DFT results

DD-RSH-CAM with spin-orbit coupling gives orthorhombic Ga$_8$P$_6$Se$_2$S (#20) a calculated energy band gap of 2.60 eV.

PW91 predicts that trigonal GeSiCSn (#156) has a density of states N(E) averaged over approximately E$_F$ ± 0.4 eV of 0.076 states/eV per atom.

DFT (PBEsol) gives tetragonal InAl$_2$Sb$_2$As (#119) a calculated minimum direct band gap of 0.342 eV.

DFT (r2SCAN) gives A15 Mo$_3$Sn a density ρ of 10.22 g cm⁻³, a signed distance to the hull of all other phases (positive above) of 55 meV atom⁻¹, a crystal binding energy relative to isolated atoms of 4.98 eV atom⁻¹ and a N(E$_F$) of 0.55 per eV per atom.

MACE-MPA-0 (machine-learned potential) predicts that Ta2VWC2 (P3m1) has a G$_H$ of 125.4 GPa, a Young's modulus E in the Hill approximation of 328.0 GPa, a C$_{11}$ of 489.2 GPa, a C$_{12}$ of 183.3 GPa, a C$_{13}$ of 179.4 GPa and a C$_{33}$ of 498.4 GPa.

DFT (PBEsol) gives C54 TiSi$_2$ (#70) (uniaxially strained by -1.5% along [010]) a resistivity ρ at 300 K of 10.4 μΩ cm. In the lab, TiSi2 (Fddd) shows a resistivity of 17 μΩ cm (silicide on bulk Si).

PBEsol, harmonic predicts that ThRhSb (P63mc) (element: Sb) has a lowest zone-centre optic phonon wavenumber calculated with PBEsol (negative when imaginary) of 74 cm^-1, an ω$_{max}$(Γ) (PBEsol, no NAC) of 192 cm^-1, a min ω$_{ph}$(q) over cell-doubling q (PBEsol, < 0 if imaginary) of 18 cm^-1 and a maximum lattice vibrational frequency at the PBEsol level of 203 cm^-1.

DFT (PBEsol) gives L12 AuCu$_3$ a density of states N(E) averaged over approximately E$_F$ ± 0.4 eV of 0.275 states/eV per atom, a G$_H$ of 57.03 GPa, a Young's modulus E in the Hill approximation of 153.9 GPa, a C$_{11}$ of 215.5 GPa, a C$_{12}$ of 148.0 GPa and a C$_{44}$ of 81.00 GPa. Measurements on it find a C11 of 190.7 GPa (fcc, single crystal, ordered), a C12 of 135 GPa (L1_2, single crystal, 298 K) and a C44 of 66.3 GPa (single crystal). Measurements on AuCu3 (fcc, Fm-3m) find a Young's modulus of 114.74 GPa (polycrystal).

optB88-vdW predicts that cubic AuIn$_2$ (#225) has a density of states N(E) averaged over approximately E$_F$ ± 0.2 eV of 0.348 states/eV per atom and an avg. Fermi velocity v$_F$ of 11.73 10⁵ m/s.

GW (G0W0 from r2SCAN) gives orthorhombic CsGeBr$_3$ (#38) (start: r²SCAN) a calculated energy band gap of 1.90 eV.

DFT (r2SCAN) predicts that monoclinic AlWO$_4$ (#12) has a density ρ of 6.57 g cm⁻³ and a crystal binding energy relative to isolated atoms of 6.40 eV atom⁻¹. When it is measured, the density is 7.69 g/cm³ (single crystal).

hybrid DFT (HSE06) predicts that tetragonal YNbO4 (I41/a) has a calculated direct gap E$_g$^dir of 5.64 eV. Experimentally, YNbO4 (monoclinic fergusonite, C2/c) has a band gap of 4.55 eV (powder, UV-vis diffuse reflectance).

a learned potential, on a structure that the potential relaxed and DFT didn't gives rhombohedral SrCuZn$_2$ (#166) a volume of the MLFF-optimized structure without DFT optimization of 21.87 Å3/atom, a MLIP formation energy (MLIP-relaxed structure, no DFT relaxation) of -0.151 eV atom⁻¹ and a machine-learned force field energy above the hull of competing phases (MLFF-optimised geometry, not optimised by DFT) of 25 meV atom⁻¹.

DFT (PBEsol) predicts that orthorhombic Ti$_2$V$_4$H$_{13}$ (#38) has a density ρ of 4.52 g cm⁻³ and a N(E$_F$) of 0.32 per eV per atom.

DFT (PBE) gives chernovite (YAsO$_4$) a formation energy from the elements of -2.35 eV atom⁻¹.

hybrid DFT (HSE06) predicts that rhombohedral BiCrO$_3$ (#161) has a band gap narrowing due to parallel spin alignment (HSE06) of 0.35 eV and a FM-state bandgap (HSE06) of 3.10 eV.

DFT (r2SCAN) predicts that orthorhombic TiWP$_2$ (#44) has a formation energy from the elements of -0.88 eV atom⁻¹.

r2SCAN+rVV10 gives triclinic Ca$_2$ReO$_5$(CN) (#1) a minimum optical vibrational frequency of 101 cm^-1, a maximum zone-center phonon frequency with LO-TO splitting of 2147 cm^-1, a total hyperbolic bandwidth of 383 cm^-1 and a frequency of the softest polar mode of 101 cm^-1.

r2SCAN+D4 predicts that rhombohedral Cu$_2$ZrBr$_6$ (#148) has a formation energy from the elements of -1.02 eV atom⁻¹.

r2SCAN+rVV10 gives monoclinic ZrSeS (#11) a density ρ of 4.59 g cm⁻³, a signed distance to the hull of all other phases (positive above) of 2 meV atom⁻¹ and a crystal binding energy relative to isolated atoms of 5.60 eV atom⁻¹.

r2SCAN+rVV10 gives monoclinic CaIrReO$_6$ (#4) a magnetic moment of 0.00 μB/atom.

r2SCAN+rVV10 (on a learned potential's structures, which DFT didn't relax again where its forces were small, with any size correction from that potential's own relaxations) gives monoclinic Na$_3$ScBr$_6$ (#14) (ion: Na, by: vacancy, directions: 1) a Na migration energy E$_m$ (vacancy mechanism) of 0.55 eV.

r2SCAN+U gives Cr2O5 (P1) a calculated direct gap E$_g$^dir of 0.82 eV.

DFT (r2SCAN) predicts that tetragonal SmSbTe (#129) has a cell volume per atom of 29.4 Å3/atom.